DFT results

Compound  Space group  Method  Estimated energy of Ce³⁺'s lowest 4f-5d absorption [eV]
AgSr2O2Cl  R-3m  PBEsol ΔSCF, scaled to measurement  3.08
BaGaBO3F2  P6_3/m  r2SCAN+U ΔSCF, scaled to measurement  5.02